First-principles data

1. Cs2RbAsF6 in Fm-3m: r2SCAN+rVV10 V/N 20.5 Å3/atom
2. AlB2-type TaB2 in P6/mmm, -1% uniaxial strain along [0001]: DFT-r2SCAN V/N 9.1 Å3/atom [expt.: unstrained TaB2 (P6/mmm): volume 8.98 Å³/atom (diffraction)]
3. Hf₃Cu₅ in P4/mmm: DFT-r2SCAN V/N 15.3 Å3/atom
4. Ti₂MoS₅Se in Cm: r2SCAN+D3(BJ) V/N 18.9 Å3/atom